compound, symmetry, system, measured, method, remark, result
SnTe₃Y₄, "I4/mmm, tetragonal", -, -, r²SCAN+rVV10, -, L* value 65; a* value -2; b* value 3; chroma C* 3
YNi4Rh, Cmmm, -, -, r2SCAN, -, EFG tensor eigenvalue Vzz for Y 6.06 ×10²¹ V/m²; ηQ(Y) 0.42; EFG tensor eigenvalue Vzz for Rh -5.31 ×10²¹ V/m²; ηQ(Rh) 0.68
HfP₂ScTi₂, "P4mm, tetragonal", -, -, HSEsol, -, calculated bandgap 0.00 eV
β′-molybdic oxide(001) surface, "P2₁/c, monoclinic", -, -, the study of adsorption in HSE06 (starting from r²SCAN's structures), -, hybrid-DFT (HSE06) adsorption energy for *H -0.74 eV
Ga₂In₂Zn, "P4/mbm, tetragonal", -, -, r2SCAN, -, Zn 3d partial density of states at the Fermi level per eV per Zn atom 0.013; In 5s partial density of states at the Fermi level per eV per In atom 0.16; In 5p partial density of states at the Fermi level per eV per In atom 0.31; Ga 4s partial density of states at the Fermi level per eV per Ga atom 0.11; Ga 4p partial density of states at the Fermi level per eV per Ga atom 0.34
C4H6ON2S2, P-1, -, -, r²SCAN+rVV10, -, "ratio of bulk to shear moduli (K/G) 3.06; longitudinal sound velocity vL 3.21 km s⁻¹; transverse wave speed cT 1.53 km s⁻¹; Debye sound velocity vD 1.72 km s⁻¹; θD 229 K; κL,min 0.70 W/m·K"
TiRh2, Cmmm, -, -, r2SCAN, -, Ti 3d partial density of states at the Fermi level per eV per Ti atom 0.55; Rh 4d partial density of states at the Fermi level per eV per Rh atom 0.57
AlNTi₂ MAX phase, -, -, "bulk modulus 169 GPa (powder, synchrotron X-ray diffraction in a diamond anvil cell to about 50 GPa)", LDA, -, bulk modulus B 174 GPa
Cu₈MgY₃, "Cm, monoclinic", -, -, HSE06, -, DOS near EF (about ±0.4 eV) 0.477 states/eV per atom
In₁₀S₁₄Sn, "Pm, monoclinic", -, -, r2SCAN, -, calculated Eg^dir (with SOC) 1.43 eV
Al₁₃Co₄, "C2/m, monoclinic", -, -, r2SCAN, -, interband part of Im ε(ω) at a photon energy of 0.5 eV 36; interband part of Im ε(ω) at a photon energy of 0.75 eV 21; interband part of Im ε(ω) at a photon energy of 1 eV 17; interband part of Im ε(ω) at a photon energy of 1.25 eV 21; interband part of Im ε(ω) at a photon energy of 1.5 eV 22; interband part of Im ε(ω) at a photon energy of 2 eV 22
Cu₃Mo, "Pmmn, orthorhombic", -, -, PBEsol, -, wavenumber of the lowest-lying optical phonon at the Brillouin zone centre (negative if imaginary) 102.3 1/cm
4H-carborundum, -, "Cu interstitial migration, charge state +1", -, r2SCAN, this method missed its lab check, migration energy barrier for 3D percolation 1.67 eV
Ag4Sn, I4/m, -, -, r2SCAN, -, formation enthalpy 0.02 eV per atom
As₂CaSr₂, "Ibam, orthorhombic", T = 300 K, -, r²SCAN+rVV10, -, median phonon mean free path for heat conduction 5.5 nm; thermal-conductivity-weighted median phonon group velocity 1.9 km s⁻¹; median relaxation time τ of the heat carriers 3.3 ps
RuSi(100) (P2₁3) on top of Sr₄As₂O(001) (I4/mmm), -, -, -, r²SCAN+rVV10, -, work of separation 1.86 J/m^2; shortest nearest-neighbour distance across the interface 2.59 Å; interfacial dipole shift 1.73 eV
Ag₂O₅S₂Sc₂Sr₃, "I4/mmm, tetragonal", -, -, r2SCAN, -, energy above hull (E_hull) 60 meV atom⁻¹; E_coh per atom 5.45 eV per atom; calculated density 5.16 g/cm³
AsGaIn₃N₂Sb, "Cm, monoclinic", -, -, PBEsol, -, DOS near EF (about ±0.4 eV) 0.134 states/eV per atom; ΔH_mix relative to In₃GaN₂As₂ (Cm) and In₃GaN₂Sb₂ (Cm) -3.581 meV atom⁻¹
Ag₅Ba₁₂Sr, "Immm, orthorhombic", -, -, r2SCAN, -, formation enthalpy -0.13 eV per atom
C28H32NiP2S2, P-1, -, -, HSE06, -, calculated bandgap 3.29 eV
HfS₂ (hafnium(IV) sulfide), "R3̄m, rhombohedral", electrons as charge carriers, -, r²SCAN + spin-orbit coupling, "The undoped crystal's own electrons and holes change the coefficient by 10 μV/K or more up to 10¹⁸ per cm³ at 900 K, and the second set's often at heavier doping and lower temperature too. Those values hang on the gap, and on giving electrons and holes the same relaxation time. r2SCAN usually makes a gap too narrow. HSE06 gives these bands a gap of 1.80 eV", thermoelectric power (TEP) at 300 K with doping of 1e+18 per cubic centimetre -572 μV/K; thermoelectric power (TEP) at 300 K with doping of 1e+19 per cubic centimetre -375 μV/K; thermoelectric power (TEP) at 300 K with doping of 1e+20 per cubic centimetre -189 μV/K; thermoelectric power (TEP) at 300 K with doping of 1e+21 per cubic centimetre -52 μV/K
Sr9Bi2Te6, P-1, -, -, HSE06, -, calculated bandgap 1.54 eV
MgCdZnTeSe2, Pm, -, -, PET-OMat-S (machine-learned potential), -, GH 16.96 GPa; isotropic Young's modulus in the Voigt–Reuss–Hill (VRH) scheme 44.98 GPa; maximum zone-centre phonon frequency ω_max of the modelled cell 291.5 1/cm; ΔH_mix relative to MgCdZnTe₃ (R3m) and MgCdZnSe₃ (R3m) 9.343 meV atom⁻¹; νH 0.326; isotropic aggregate VP 3.750 km s⁻¹
TiZr₃, "P6₃/mmc, hexagonal", -, -, r2SCAN, -, shortest Zr–Ti bond length 3.09 Å